We ran HSE06 hybrid DFT on RbBr6Cl (#1) and found that its calculated smallest direct gap is 3.03 eV and its calculated band gap with SOC is 2.95 eV. When inverse perovskite Ba3PbO (Pm-3m) is calculated with r²SCAN+rVV10, the average volume per atom is 32.4 A^3/atom. Experimentally, it has a volume of 32.54 Å³/atom (diffraction). When the (0001) CaMoF6 surface (#148) (top layer half a plane of Ca, then 3 F) is calculated with r²SCAN+U, the site-projected magnetic moment of the outermost Mo atoms is 0.99 Bohr magnetons. When Sc2Mg3Hf2 (Cmmm) is calculated with r2SCAN meta-GGA, the imaginary dielectric function ε2 (interband only) at 0.5 eV is 44, the imaginary dielectric function ε2 (interband only) at 0.75 eV is 45, the imaginary dielectric function ε2 (interband only) at 1 eV is 49, the imaginary dielectric function ε2 (interband only) at 1.25 eV is 49, the imaginary dielectric function ε2 (interband only) at 1.5 eV is 44 and the imaginary dielectric function ε2 (interband only) at 2 eV is 21. When Zr2Ni2InBi (#122) (at a temperature of 300 K) is calculated with r2SCAN meta-GGA, the phononic part of the thermal conductivity is 9.9 W m-1 K-1, the lattice contribution to thermal conductivity in the isotopically pure limit is 10 W m-1 K-1, the phonon thermal conductivity κph in grains of size 100 nm is 5.8 W m-1 K-1, the phonon thermal diffusivity is 4.9 mm²/s, the constant-volume heat capacity is 2.00 MJ/(m³ K) and the anharmonic phonon line width in % of frequency (heat-capacity-weighted average) is 0.61. We ran r²SCAN+rVV10 shifted to the HSE06 gap on SrAgTeI (R-3m) and found that its refractive index for 589 nm light polarised normal to the c axis is 2.55 and its refractive index nc at 589 nm is 2.48. When CuCd2InS4 (#121) is calculated with r2SCAN meta-GGA, the formation energy is -0.71 eV atom⁻¹. We ran r2SCAN meta-GGA on Mg3NiRh2Sn3 (#189) (remark: metallic, and in good metals electrons carry most of the heat) and found that its ratio of bulk to shear moduli (K/G) is 2.32, its longitudinal sound velocity vL is 4.74 km/s, its vt is 2.48 km/s, its average acoustic velocity is 2.77 km/s, its Debye temperature (ΘD) is 317 K and its minimum lattice thermal conductivity is 0.80 W m-1 K-1.